The measured atomic electron affinity of Sc is 0.18 eV. The atomic electron affinity of the Ti atom is 0.076 eV. The element V has an atomic electron affinity of 0.53 eV. The measured atomic electron affinity of Cr is 0.68 eV. The atomic electron affinity of Mn is not positive, as its atom forms no stable anion. Fe has an atomic electron affinity of 0.15 eV. For Co, the atomic electron affinity is 0.66 eV. The element Ni has an atomic electron affinity of 1.16 eV. The measured atomic electron affinity of Cu is 1.24 eV. The atomic electron affinity of Zn is not positive, as its atom forms no stable anion.